Simulation summary

compound; space group; functional; atomic volume [Å3/atom]; measured
Gd2Ni2O5; P4/mmm; r²SCAN+U; 11.5; -
KBS4O12Cl4; Cc; DFT (r2SCAN); 18.9; volume 18.45 Å³/atom (diffraction)